Simulation summary

r2SCAN shifted to the HSE06 gap gives Ac$_2$AgRbF$_8$ in Pmmm, orthorhombic a direct absorption edge (α = 1 μm⁻¹) of 7.70 eV, a theoretical E$_{onset}$ − E$_g$ of 2.29 eV, a direct absorption edge (α = 10 μm⁻¹) of 8.02 eV, a direct optical absorption coefficient α at λ = 589 nm of 0.00 per μm and an ideal PCE at 0.5 μm absorber thickness (direct transitions only) of 0.0 %.
Slack's formula on r2SCAN+U's elastic constants predicts that Pt$_4$CoCu$_4$La$_{16}$Ba$_7$O$_{40}$ in P1, triclinic has a lattice thermal conductivity estimated with the Slack equation at 300 K of 1.2 W/(m K).
r2SCAN+U gives VLi$_2$F$_6$ in P4$_2$/mnm, tetragonal a total magnetic moment per atom of 0.11 μB per atom.
r2SCAN meta-GGA predicts that Ti$_4$C$_3$N in Pm-3m, cubic has a vib. free energy (50 K) of 82 meV per atom, a vib. free energy (100 K) of 81 meV per atom, a vib. free energy (200 K) of 77 meV per atom, a vib. free energy (298 K) of 67 meV per atom, a vib. free energy (600 K) of 2 meV per atom and a vib. free energy (1000 K) of -137 meV per atom.
r2SCAN and HSE06 predicts that Sr3IrO6 in R-3 has an electronic dielectric constant of 4.14, an ε$_0$ − ε$_∞$ of 7.51, a real part of the refractive index of 2.03, a Δn of 0.073, an optical reflectivity at photon energies below E$_g$ of 0.116 and a high-frequency polarizability α$_∞$ of 19.4 Å³ per formula unit.
r2SCAN+rVV10 predicts that SnKSb in P6$_3$mc, hexagonal (T = 600 K) has an ω at 50% κ$_{ph}$ accumulation (100 nm grains) of 37 1/cm and an ω at 90% κ$_{ph}$ accumulation (100 nm grains) of 64 1/cm.
r2SCAN+rVV10 predicts that NiCu in P3m1 (at 2 GPa) has a total magnetic moment per atom of 0.28 μB per atom.
r2SCAN meta-GGA predicts that CaCuP2O7 in P-1 has a stiffness coefficient c$_{44}$ of 30.6 GPa, a stiffness coefficient c$_{55}$ of 44.7 GPa, a stiffness coefficient c$_{66}$ of 60.2 GPa, a stiffness coefficient c$_{14}$ of 7.1 GPa, a stiffness coefficient c$_{15}$ of -26.7 GPa and a stiffness coefficient c$_{16}$ of 3.6 GPa.
vdW-DF gives PtCoLa$_2$Ge$_4$(1 1 0) in Amm2, orthorhombic (6.1 Å thick film) a vacuum work function of 3.62 eV.
r2SCAN meta-GGA gives Sr$_2$SnO$_9$P$_2$ in C2/c, monoclinic an avg. Bader charge (Sr) of 1.70 e, an avg. Bader charge (Sn) of 2.65 e, an avg. Bader charge (P) of 3.87 e and an avg. Bader charge (O) of -1.53 e.
r2SCAN+rVV10 on a learned potential's paths predicts that migration of the barium vacancy in NaCl-type barium monoselenide (ion charge: 2, path: the easiest) has a migration energy barrier of 1.73 eV.
DFT (PBEsol) gives Co$_7$Rh$_2$Ru$_3$ in P3m1, trigonal (remark: doubtful: two programs disagree under PBEsol) a total magnetic moment per atom of 0.95 μB per atom.
r2SCAN + SOC predicts that CuPt$_9$Mo$_2$ in P4/mmm, tetragonal has a MCA constant of -0.68 MJ/m³ and a MAE of -0.38 meV per magnetic atom.
HSE12 gives B$_3$Sb$_2$As in P3m1, trigonal a CBM effective mass of 0.29 m_0.
PBE0 predicts that C on N's site next to a vacancy of N in β-Si3N4 in P63/m has a binding energy of the complex (C$_{N}^{+}$ + V$_{N}^{+}$ ⇌ (C$_{N}$–V$_{N}$)$^{2+}$, positive means attraction) of 0.27 eV, a binding energy of the complex (C$_{N}^{-}$ + V$_{N}^{+}$ ⇌ (C$_{N}$–V$_{N}$)$^{0}$, positive means attraction) of 1.23 eV, a binding energy of the complex (C$_{N}^{-}$ + V$_{N}^{0}$ ⇌ (C$_{N}$–V$_{N}$)$^{-}$, positive means attraction) of 0.56 eV, a binding energy of the complex (C$_{N}^{-}$ + V$_{N}^{-}$ ⇌ (C$_{N}$–V$_{N}$)$^{2-}$, positive means attraction) of -0.20 eV and a binding energy of the complex (C$_{N}^{-}$ + V$_{N}^{2-}$ ⇌ (C$_{N}$–V$_{N}$)$^{3-}$, positive means attraction) of -0.77 eV.
r2SCAN+rVV10 with HSE06 band edges gives the Cmc2$_1$ SrBi$_2$Ta$_2$O$_9$(100)/F-43m GaP(100) interface a valence band offset E$_v$(film) − E$_v$(substrate) of -2.32 eV and a conduction band offset E$_c$(film) − E$_c$(substrate) of -0.793 eV.
r2SCAN+rVV10 with HSE06 band edges gives the R-3m RbSmSe$_2$(0001)/P6$_3$/mmc WSe$_2$(0001) interface (remark: 4f levels left out) a valence band offset E$_v$(film) − E$_v$(substrate) of 1.10 eV and a conduction band offset E$_c$(film) − E$_c$(substrate) of 2.20 eV.
HISS predicts that Al$_3$Rh$_2$Ti in P4/mmm, tetragonal has a lowest Γ-point phonon frequency excluding acoustic modes (imaginary reported as negative) of 121.0 1/cm.
HSE06 hybrid DFT gives LuSF in P4/nmm, tetragonal an elastic stiffness constant C$_{33}$ of 190.9 GPa, an elastic stiffness constant C$_{44}$ of 55.71 GPa, a Voigt-Reuss-Hill Poisson ratio ν$_{VRH}$ of 0.278, a longitudinal acoustic velocity (polycrystalline average) of 4.955 km s⁻¹, a transverse acoustic velocity v$_T$ in polycrystalline form of 2.749 km s⁻¹ and a Debye temperature from elastic constants of 366.0 K.
r2SCAN meta-GGA gives body-centered cubic molybdenum a direction-averaged coefficient of linear thermal expansion (CLTE) at 300 K of 5.1 10⁻⁶/K, an average linear CTE (300–1000 K) of 5.4 10⁻⁶/K, a direction-averaged linear thermal expansivity at 300 K from a full quasi-harmonic calculation of 5.2 10⁻⁶/K, a mean Gruneisen coefficient γ(300 K) of 1.64, a thermal pressure coefficient at 300 K of 4.1 MPa/K and a zero-point lattice expansion ΔV/V of 0.24 % of volume. Experimentally, it has a linear thermal expansion coefficient of 5 10⁻⁶/K (bcc, 273 to 373 K) and a Grüneisen parameter of 1.57 (bcc).
DFT (PBEsol) gives Cu$_3$TeSe$_2$(0 1 3) in Imm2, orthorhombic an E$_{surf}$ of 0.43 J/m^2.
r2SCAN+rVV10 predicts that Pn-3m SiC$_2$N$_4$(110) covered by I-42d CuGaSe$_2$(110) has a separation work of 0.406 J/m^2, a shortest film–substrate distance of 1.92 Å and an interface dipole barrier of -0.394 eV.
HSE06 hybrid DFT gives NbMo2CrN2 in P4mm (+3% biaxial strain in the (001) plane, other dimensions held) (remark: doubtful) a total magnetic moment per atom of 0.41 μB per atom.
GFN1-xTB (tight binding) predicts that AlAs in P42/mnm (-3.6% uniaxial strain along [110]) has a volume per atom of 22.7 Å³ per atom. Experimentally, unstrained AlAs (F-43m) has a volume of 22.67 Å³/atom (diffraction).
HSE06 hybrid DFT predicts that the complex formed by zirconium incorporated on the aluminum sublattice and silicon incorporated on the aluminum sublattice in 2H-aluminium nitride (remark: the host may rearrange around Si_Al–Zr_Al(-2)) has a net spin magnetic moment m$_s$ at defect charge -2 of 0 μB.
r2SCAN meta-GGA gives GaEr$_3$S$_6$(1 3 1) in Cmc2$_1$, orthorhombic an E$_{surf}$ of 0.70 J/m^2.
r2SCAN meta-GGA predicts that La$_6$Ge$_2$RuS$_{14}$ in P3, trigonal has an average Bader volume per La atom of 20.8 Å³, an average Bader volume per Ge atom of 12.1 Å³, an average Bader volume per Ru atom of 15.5 Å³ and an average Bader volume per S atom of 26.9 Å³.
r2SCAN+rVV10 gives Te$_{0.34}$Sb$_{0.3}$Se$_{0.19}$Ge$_{0.17}$ glass (remark: a learned potential made the glass; this method failed its lab check; its conductivities tend to be low) a κ at 300 K in the Allen-Feldman model of 0.165 W/(m K) and a thermal diffusivity coefficient at 300 K of 0.131 mm²/s.
r2SCAN + SOC predicts that stannite-type CdCu$_2$SiTe$_4$ (remark: The undoped crystal's own electrons and holes change the coefficient by 10 μV/K or more up to 10¹⁸ per cm³ at 600 K and up to 10¹⁹ at 900 K, and the second set's often at heavier doping and lower temperature too. Those values hang on the gap, and on giving electrons and holes the same relaxation time. r2SCAN usually makes a gap too narrow. HSE06 gives these bands a gap of 1.10 eV) has an intrinsic Seebeck coefficient along the a axis at 300 K of -390 μV K⁻¹, an intrinsic Seebeck coefficient along the a axis at 600 K of -233 μV K⁻¹, an intrinsic Seebeck coefficient along the a axis at 900 K of -166 μV K⁻¹, a c-axis Seebeck coefficient α$_c$ (undoped, T = 300 K) of -166 μV K⁻¹, a c-axis Seebeck coefficient α$_c$ (undoped, T = 600 K) of -93 μV K⁻¹ and a c-axis Seebeck coefficient α$_c$ (undoped, T = 900 K) of -56 μV K⁻¹.
r2SCAN meta-GGA predicts that NpMnLi$_2$O$_6$ in R3, rhombohedral has a ΔE$_{hull}$ of 61 meV per atom, a cohesive energy of 5.27 eV/atom, a volumetric mass density of 6.45 g/cm^3 and a ΔE$_f$ with SOC of -2.523 eV/atom.
r2SCAN shifted to the HSE06 gap predicts that BiKTeO$_6$ in P312, trigonal has an ordinary index n$_o$ at 589 nm (E ⊥ c) of 1.95 and a n (E ∥ c, λ = 589 nm) of 1.82.
HSE06 hybrid DFT gives RuNiAcO$_6$ in P312, trigonal a theoretical electronic band gap of 2.25 eV.